First-principles data

Zn3ScGaO6 (space group R3m), at 600 K by r²SCAN -> κL along a 10 W/(m·K), lattice thermal conductivity along the b axis 10 W/(m·K), lattice thermal conductivity κl in the c direction 4.9 W/(m·K)
Cs2KBP2 (space group C2/m), at 300 K by r2SCAN+rVV10 -> κL along a 0.42 W/(m·K), lattice thermal conductivity along the b axis 0.59 W/(m·K), lattice thermal conductivity κl in the c direction 0.43 W/(m·K)
Sr4FeRuO8 (space group Cmmm), T = 300 K by r2SCAN+U -> lattice thermal conductivity (kL) 4.1 W/(m·K), lattice thermal conductivity without isotope scattering 4.1 W/(m·K), κL at 100 nm grain size 3.0 W/(m·K), lattice contribution to the thermal diffusivity 1.6 mm²/s, CV 2.50 MJ/(m³ K), heat-capacity-weighted anharmonic linewidth-to-frequency ratio in percent 3.4
MgZn2O3 (space group Cc), T = 600 K by r²SCAN -> lattice thermal conductivity (kL) 11 W/(m·K), lattice thermal conductivity without isotope scattering 12 W/(m·K), κL at 100 nm grain size 7.1 W/(m·K), lattice contribution to the thermal diffusivity 3.5 mm²/s, CV 3.27 MJ/(m³ K), heat-capacity-weighted anharmonic linewidth-to-frequency ratio in percent 2.3
Cu2HgSiTeS3 (space group Cm), T = 300 K by r²SCAN -> κL along a 0.97 W/(m·K), lattice thermal conductivity along the b axis 0.93 W/(m·K), lattice thermal conductivity κl in the c direction 0.78 W/(m·K)
SrCu2(TeO3)2Cl2 (space group P21), at 600 K by r²SCAN -> lattice thermal conductivity (kL) 0.95 W/(m·K), lattice thermal conductivity without isotope scattering 0.95 W/(m·K), κL at 100 nm grain size 0.87 W/(m·K), lattice contribution to the thermal diffusivity 0.41 mm²/s, CV 2.34 MJ/(m³ K), heat-capacity-weighted anharmonic linewidth-to-frequency ratio in percent 5.4
ZnIn2SnO6 (space group R3), at 300 K by r²SCAN -> κL along a 7.1 W/(m·K), lattice thermal conductivity along the b axis 7.1 W/(m·K), lattice thermal conductivity κl in the c direction 6.8 W/(m·K)
ZrP2S6 (space group P4_2/m), T = 300 K by r²SCAN -> κL along a 2.0 W/(m·K), lattice thermal conductivity along the b axis 2.0 W/(m·K), lattice thermal conductivity κl in the c direction 1.8 W/(m·K)
Tl2Ag2US4 (space group C2/m), at 300 K by r²SCAN -> lattice thermal conductivity (kL) 0.49 W/(m·K), lattice thermal conductivity without isotope scattering 0.49 W/(m·K), κL at 100 nm grain size 0.45 W/(m·K), lattice contribution to the thermal diffusivity 0.30 mm²/s, CV 1.61 MJ/(m³ K), heat-capacity-weighted anharmonic linewidth-to-frequency ratio in percent 6.8
iridarsenite (iridium diarsenide) (space group P2_1/c), T = 600 K by r²SCAN -> κL along a 13 W/(m·K), lattice thermal conductivity along the b axis 15 W/(m·K), lattice thermal conductivity κl in the c direction 15 W/(m·K)
AgGaSiS4 (space group I-4), at 600 K by r²SCAN -> κL along a 1.3 W/(m·K), lattice thermal conductivity along the b axis 1.3 W/(m·K), lattice thermal conductivity κl in the c direction 1.3 W/(m·K)
BaLa2ZnS5 (space group I4/mcm), T = 300 K by r²SCAN -> κL along a 1.4 W/(m·K), lattice thermal conductivity along the b axis 1.4 W/(m·K), lattice thermal conductivity κl in the c direction 1.4 W/(m·K)
ThGeO4 (space group I41/amd), at 300 K by r²SCAN -> κL along a 11 W/(m·K), lattice thermal conductivity along the b axis 11 W/(m·K), lattice thermal conductivity κl in the c direction 12 W/(m·K)
MnIn4SnS8 (space group R3m), at 300 K by r²SCAN (remark: metallic, and in good metals electrons carry most of the heat; the lattice part leaves out scattering by electrons, so may be too high) -> lattice thermal conductivity (kL) 2.2 W/(m·K), lattice thermal conductivity without isotope scattering 2.2 W/(m·K), κL at 100 nm grain size 1.4 W/(m·K), lattice contribution to the thermal diffusivity 1.3 mm²/s, CV 1.67 MJ/(m³ K), heat-capacity-weighted anharmonic linewidth-to-frequency ratio in percent 3.3
RhSeF (space group C2/m), T = 300 K by r2SCAN+rVV10 -> lattice thermal conductivity (kL) 16 W/(m·K), lattice thermal conductivity without isotope scattering 16 W/(m·K), κL at 100 nm grain size 10 W/(m·K), lattice contribution to the thermal diffusivity 7.3 mm²/s, CV 2.23 MJ/(m³ K), heat-capacity-weighted anharmonic linewidth-to-frequency ratio in percent 0.96
dolomite CaMg(CO3)2 (space group R-3), at 600 K by r²SCAN -> κL along a 3.7 W/(m·K), lattice thermal conductivity along the b axis 3.7 W/(m·K), lattice thermal conductivity κl in the c direction 3.0 W/(m·K)
La2MgPdO6 (space group P2_1/c), T = 600 K by r²SCAN -> lattice thermal conductivity (kL) 2.4 W/(m·K), lattice thermal conductivity without isotope scattering 2.4 W/(m·K), κL at 100 nm grain size 2.0 W/(m·K), lattice contribution to the thermal diffusivity 0.77 mm²/s, CV 3.15 MJ/(m³ K), heat-capacity-weighted anharmonic linewidth-to-frequency ratio in percent 4.8
fluorite-type strontium fluoride, T = 300 K by r²SCAN -> lattice thermal conductivity (kL) 10 W/(m·K), lattice thermal conductivity without isotope scattering 10 W/(m·K), κL at 100 nm grain size 6.9 W/(m·K), lattice contribution to the thermal diffusivity 4.4 mm²/s, CV 2.32 MJ/(m³ K), heat-capacity-weighted anharmonic linewidth-to-frequency ratio in percent 2.2 [expt.: thermal conductivity = 9.035 W/(m K) (300 K)]
rock-salt CaTe (space group Fm-3m), at 300 K by r2SCAN+rVV10 -> lattice thermal conductivity (kL) 12 W/(m·K), lattice thermal conductivity without isotope scattering 12 W/(m·K), κL at 100 nm grain size 6.2 W/(m·K), lattice contribution to the thermal diffusivity 9.3 mm²/s, CV 1.25 MJ/(m³ K), heat-capacity-weighted anharmonic linewidth-to-frequency ratio in percent 1.2
SrCu2O3 (space group Cmmm), T = 300 K by r²SCAN -> lattice thermal conductivity (kL) 8.2 W/(m·K), lattice thermal conductivity without isotope scattering 8.2 W/(m·K), κL at 100 nm grain size 5.7 W/(m·K), lattice contribution to the thermal diffusivity 3.1 mm²/s, CV 2.62 MJ/(m³ K), heat-capacity-weighted anharmonic linewidth-to-frequency ratio in percent 2.4
Cm6HfO12 (space group R-3), at 300 K by r²SCAN -> κL along a 5.5 W/(m·K), lattice thermal conductivity along the b axis 5.5 W/(m·K), lattice thermal conductivity κl in the c direction 5.7 W/(m·K)
InAl2CrS6 (space group C2/c), T = 300 K by r²SCAN -> κL along a 3.7 W/(m·K), lattice thermal conductivity along the b axis 4.2 W/(m·K), lattice thermal conductivity κl in the c direction 5.2 W/(m·K)
Ba2IrNbO6 (space group Fm-3m), at 300 K by r²SCAN -> lattice thermal conductivity (kL) 9.3 W/(m·K), lattice thermal conductivity without isotope scattering 9.4 W/(m·K), κL at 100 nm grain size 5.9 W/(m·K), lattice contribution to the thermal diffusivity 3.7 mm²/s, CV 2.49 MJ/(m³ K), heat-capacity-weighted anharmonic linewidth-to-frequency ratio in percent 1.5
BaTiOF4 (space group Pbcm), T = 300 K by r²SCAN -> κL along a 0.98 W/(m·K), lattice thermal conductivity along the b axis 1.7 W/(m·K), lattice thermal conductivity κl in the c direction 2.6 W/(m·K)